[HSE06 with spin-orbit coupling] SbPoI in R3m, no. 160: conduction-band-edge spin splitting calculated with HSE06 = 121 meV, HSE06+SOC band gap = 0.20 eV, fraction of the valence-band-edge spin texture along a single axis (HSE06) = 50 %, HSE06 spin-splitting energy ΔE at the VBM = 346 meV, HSE06 Rashba coefficient αR at the VBM = 4.14 eV Å, Eg^dir − Eg (HSE06+SOC) = 0.06 eV
[SevenNet-0 (machine-learned potential)] NbSiC2 in P3m1, no. 156: bulk elastic modulus = 207 GPa
[HSE06+D3(BJ)] beta-Si3N4 in P63/m, started as P63: calculated lowest direct bandgap = 6.004 eV, relative total energy (P63/m phase taken as zero) = 0.00 meV per atom [measured: Si3N4 (cubic spinel, Fd-3m): band gap = 4.8 eV (powder, soft X-ray absorption and emission spectroscopy)]
[r2SCAN+U+rVV10] Sr2NiReO6 in I4/m: calculated VBM–CBM gap = 0.00 eV
[r²SCAN] YRh2GeSi in P4/nmm: density = 7.82 g/cm³, cohesive energy Ec = 5.78 eV/atom, total DOS at the Fermi energy = 0.468 per eV per atom
[r²SCAN] B2As in C2/m: density = 4.07 g/cm³, E_compound − E_competing phases = 11 meV per atom, cohesive energy Ec = 5.24 eV/atom
[r²SCAN] LuBi2S4Cl in C2/m, no. 12: electronic dielectric constant = 7.76, frequency of the lowest Γ-point optical mode = 37 1/cm, max. Gamma-point phonon frequency (incl. LO/TO splitting) = 307 1/cm, average frequency of the IR-active modes = 57 1/cm
[r²SCAN] LaMnCuGa2 in I-4m2, no. 119: site magnetic moment (max.) = 3.82 μ_B, magnetization = 0.00 T, unsigned degree of spin polarisation at EF = 0.0 %, ferromagnetic stabilization energy relative to the lowest competing magnetic order = -10.6 meV per magnetic atom
[r²SCAN] NbBeGa2 in I4/mmm, no. 139: density = 7.06 g/cm³, E_compound − E_competing phases = 127 meV per atom, cohesive energy Ec = 4.19 eV/atom, total DOS at the Fermi energy = 0.27 per eV per atom
[r²SCAN] LiSrScF6 in P21/c: electronic contribution to the dielectric constant from r2SCAN = 2.17
[r2SCAN+rVV10] TlLuMg3S5 in P2/m: density = 5.02 g/cm³, E_compound − E_competing phases = 25 meV per atom, cohesive energy Ec = 4.45 eV/atom
[r²SCAN] Li2HF in Pmc21, no. 26: calculated minimum direct band gap = 5.12 eV
[r2SCAN+rVV10] AlSiSe3 in P-31m, no. 162: density = 4.25 g/cm³, E_compound − E_competing phases = -1 meV per atom, cohesive energy Ec = 4.06 eV/atom
[PBEsol+D3(BJ)] 2H-copper gallium oxide, -1.5% biaxial strain in the (0001) plane: E(ε) − E(0) = 5.480 meV per atom, average in-plane normal stress (+ tensile, − compressive) = -4.836 GPa
[PET-MAD-S 1.6+D3(BJ) (machine-learned potential)] calcium hafnium sulfide in R32, no. 155: cell volume per atom = 23.1 Å3/atom
[r²SCAN] CaCdS2 in P3m1: density = 3.64 g/cm³, E_compound − E_competing phases = 106 meV per atom, cohesive energy Ec = 3.79 eV/atom
[r2SCAN+rVV10] cesium selenocyanate in R3m, no. 160: cell volume per atom = 35.5 Å3/atom
[r2SCAN, for the best-conducting or the mean polarisation] CaMgB4 in P6/mmm, no. 191 (remark: above a zero of ε1 at 3.17 eV that is too damped to count): lowest plasmon energy (best-conducting or mean polarization) = 17.90 eV
[PBEsol] SrNa in Pm-3m, no. 221: E_form = 0.03 eV/atom
[PBE+D3(BJ)] BiSb3Se2Te4 in Pm, sheet, 2 layers: energy of cleavage = 0.49 J/m2
[r²SCAN] Au2CdBi in P-6m2, no. 187: density = 12.59 g/cm³, E_compound − E_competing phases = 26 meV per atom, cohesive energy Ec = 2.66 eV/atom, total DOS at the Fermi energy = 0.30 per eV per atom
[r²SCAN] PtAlGe in F-43m, no. 216: E_form = -0.69 eV/atom
[PBE0] Na2ThF6 in P321: calculated VBM–CBM gap = 9.80 eV
[DD-r2SCANH] BeV2O6 in C2: DD-r2SCANH minimum direct gap minus fundamental gap = 0.12 eV
[r²SCAN] SrZn2As2 in I4/mmm, no. 139: magnetic moment = 0.00 Bohr magnetons per atom
[PBEsol] rhombohedral aluminum trifluoride: elastic modulus C44 = 73.99 GPa, longitudinal sound velocity vl (polycrystalline) = 6.265 km s⁻¹, polycrystalline shear wave velocity = 4.449 km s⁻¹, Debye temperature ΘD from the average sound velocity = 644.5 K
[a learned potential, quasi-harmonic to first order, on a structure that the potential relaxed and DFT didn't] Ca3Zn6Ga5 in Immm, no. 71: average linear thermal expansion coefficient at 300 K (machine-learning potential) = 21.6 ppm/°C, MLIP-predicted mode-averaged Gruneisen parameter at T = 300 K = 1.73, MLIP-predicted isochoric thermal pressure coefficient at 300 K = 3.65 MPa/K, MLIP-predicted coefficient of thermal expansion αa at 300 K = 20.7 ppm/°C, linear thermal expansion coefficient along the b axis at 300 K from a machine-learned potential = 20.5 ppm/°C, thermal expansion coefficient along the c axis at 300 K from a machine-learned potential = 23.5 ppm/°C
[r²SCAN] SrCo2AlO6 in C2/m, no. 12: site magnetic moment (max.) = 0.80 μ_B, magnetization = 0.10 T, ferromagnetic stabilization energy relative to the lowest competing magnetic order = 16 meV per magnetic atom
[r²SCAN] BeCoF6 in R-3, no. 148: calculated minimum direct band gap = 0.94 eV
[r²SCAN] TlMnCl4 in P-1, no. 2: calculated VBM–CBM gap = 1.28 eV
[VASP (PBEsol with hybrid band edges)] WS2:Nb ([Nb] = 10^20.28 cm⁻³, growth temperature 900 °C, anion share 0) (remark: in holes, at the solubility limit): log10 of the maximum achievable doping in cm⁻³ = 18.81
[r2SCAN, of the electrons alone, at long wavelengths] Li6Zr4S11 in C2/m, no. 12: refr. index = 2.683, birefringence = 0.515